{"compound": "AlFeIr2", "space_group": "#123", "method": "r²SCAN", "principal EFG component Vzz at the Fe site [×10²¹ V/m²]": 1.11, "asymmetry parameter of the electric field gradient at Fe": 0.00, "principal EFG component Vzz at the Al site [×10²¹ V/m²]": 0.35, "asymmetry parameter of the electric field gradient at Al": 0.00, "unsigned quadrupole coupling constant (QCC) of Al [MHz]": 1.23, "highest pure quadrupole resonance frequency of aluminum [MHz]": 0.369}
{"compound": "MgHg2Zn3S6", "space_group": "Cm", "method": "r²SCAN", "unit-cell edge length a [angstrom]": 20.62, "lattice parameter b [angstrom]": 3.938, "c [angstrom]": 6.512, "volumetric mass density [g/cc]": 5.111, "mean distance to the closest neighbouring atom [angstrom]": 2.378, "β (conventional cell) [°]": 90.05}
{"compound": "Co6Ge6Zr", "space_group": "#191", "system": "(0001)-oriented surface, spin-restricted", "method": "r²SCAN", "workfunction [eV]": 4.93}
{"compound": "RhY", "space_group": "#194", "method": "PBEsol", "density of states within about 0.4 eV of the Fermi energy [states/eV per atom]": 0.424}
{"compound": "AgMg2Pd", "space_group": "#123", "method": "r²SCAN", "net magnetization [μB/atom]": 0.00}
{"compound": "C3H9NOSi", "space_group": "P21/c", "method": "HSE06", "theoretical Eg (direct) [eV]": 5.86, "theoretical SOC-corrected band gap [eV]": 5.83}
{"compound": "SiSn", "space_group": "#186", "method": "r2SCAN0", "theoretical energy band gap [eV]": 1.80}
{"compound": "Y2ScSbO7", "space_group": "Imma", "method": "r²SCAN", "first-neighbor distance r(Sb–O) [angstrom]": 1.96, "first-neighbor distance r(Sc–O) [angstrom]": 2.09, "first-neighbor distance r(Y–O) [angstrom]": 2.20}
{"compound": "Ge9Pb", "space_group": "#119", "system": "under biaxial strain of +1% in the (100) plane", "method": "SCAN", "density of states within about 0.2 eV of the Fermi energy [states/eV per atom]": 0.081}
{"compound": "Cd2Cs2PbTe4", "space_group": "#12", "method": "r2SCAN+rVV10", "average Bader volume of Cs [Å³]": 40.2, "average Bader volume of Pb [Å³]": 27.3, "average Bader volume of Cd [Å³]": 22.9, "average Bader volume of Te [Å³]": 47.0}
{"compound": "amorphous Ge33Te47Se20", "method": "r2SCAN+rVV10", "remark": "a learned potential made the glass", "specific mass [g/cc]": 5.05}
{"compound": "As4BaCa6O17", "space_group": "#166", "method": "r²SCAN", "effective mass of holes in the a–b plane [mₑ]": 9.0}
{"compound": "MgSb2Se2S2", "space_group": "C2/m", "method": "r²SCAN", "bulk modulus K [GPa]": 19}
{"compound": "Hf3Sb", "space_group": "#82", "method": "r²SCAN", "principal EFG component Vzz at the Sb site [×10²¹ V/m²]": 6.33, "asymmetry parameter of the electric field gradient at Sb": 0.14, "unsigned quadrupole coupling constant (QCC) of Sb [MHz]": 83.2, "highest pure quadrupole resonance frequency of antimony [MHz]": 24.8}
{"compound": "LiO3Ta", "space_group": "#198", "system": "holes", "method": "r2SCAN+SOC", "maximum power factor divided by relaxation time at 300 K [×10¹⁰ W/(m K² s)]": 30, "maximum power factor divided by relaxation time at 600 K [×10¹⁰ W/(m K² s)]": 33, "maximum power factor divided by relaxation time at 900 K [×10¹⁰ W/(m K² s)]": 33}
{"compound": "nabimusaite (Ca12FKO26S2Si4)", "method": "HSE06", "theoretical Eg (direct) [eV]": 6.03, "theoretical SOC-corrected band gap [eV]": 6.01}
{"compound": "melt-quenched amorphous Hf0.79Zr0.21O1.797N0.135", "method": "r²SCAN", "remark": "a learned potential made the glass", "static relative permittivity εr": 22.2}
{"compound": "S2Sn", "space_group": "#227", "system": "under uniaxial strain of -3.6% in the [001] direction", "method": "LDA", "strain energy per atom [meV per atom]": 4.836, "uniaxial tensile stress (negative in compression) [GPa]": -1.851}
{"compound": "CoNi2Zn", "space_group": "#139", "system": "cobalt-site iridium (Ir_Co), 1/8 substitution", "method": "MACE-MPA-0 (machine-learned potential)", "energy of substitution [eV]": -0.01}
{"compound": "Cs2LaO12Pu3", "space_group": "#12", "method": "r2SCAN+U", "unsigned quadrupole coupling constant (QCC) of La [MHz]": 79.7, "highest pure quadrupole resonance frequency of lanthanum [MHz]": 16.5}
{"compound": "Ca2GePd4Sb3", "space_group": "#115", "system": "121Sb Mössbauer spectrum", "method": "r²SCAN", "average isomer shift relative to InSb [mm/s]": 1.15}
{"compound": "Cl6K2Pu", "space_group": "#12", "system": "(110)-oriented surface, 11.7-Å-thick slab", "method": "PBEsol", "mean distance to the closest neighbouring atom [angstrom]": 2.692, "shortest interatomic distance [angstrom]": 2.560}
{"compound": "amorphous Hf2Si2O5N2", "system": "Os on Hf's site, mean over sites", "method": "HSE06", "remark": "this method missed its lab check in oxides; a learned potential made the glass", "Et − EV, vertical transition -2 → -1 [eV]": 2.01, "vertical transition level (-2 → -1), depth below the conduction band minimum [eV]": 2.38}
{"compound": "Ca3CuGa2", "space_group": "Pnma", "method": "r²SCAN", "DOS at EF [per eV per atom]": 0.60}
{"compound": "NaPd3Si2", "space_group": "#44", "method": "phonons alone in r2SCAN, at 300 K", "electronic mean free path ℓ at T = 300 K calculated with r²SCAN [nm]": 11.0}
{"compound": "omega-Hf", "method": "r²SCAN", "450 nm reflectance [%]": 52, "550 nm reflectance [%]": 53, "633 nm reflectance [%]": 53, "650 nm reflectance [%]": 54}
{"compound": "ML InSe in contact with Cu3Au(111)", "method": "r2SCAN+rVV10 with HSE06 band edges", "remark": "this method failed a lab check: a barrier's change between two contacts, against spectra", "Schottky barrier height for electrons [eV]": 0.288, "Schottky barrier height for holes [eV]": 2.124}
{"compound": "IrO12P3Ta", "space_group": "#1", "method": "r²SCAN", "bulk modulus K [GPa]": 64}
{"compound": "AuGe2Pd8", "space_group": "#71", "method": "r²SCAN", "absorptive part ε2 of the interband dielectric function averaged from 800 to 2500 nm": 45}
{"compound": "Al4Y3", "space_group": "#71", "method": "r²SCAN", "(ρλ)_max (worst transport axis) [×10⁻¹⁶ Ω m²]": 36.6, "spin polarization P of the electric current [%]": 22}
{"compound": "inverse spinel O4SnZn2", "space_group": "#74", "method": "r²SCAN", "bulk modulus K [GPa]": 163, "experiment": "O4SnZn2 (inverse cubic spinel, Fd-3m): bulk modulus = 150 GPa (300 K, high-pressure synchrotron powder XRD)"}
{"compound": "GeSn3", "space_group": "#115", "method": "HSE06", "density of states within about 0.4 eV of the Fermi energy [states/eV per atom]": 0.058, "ΔE_mix vs. Fd-3m Ge and Fd-3m Sn [meV per atom]": 41.02}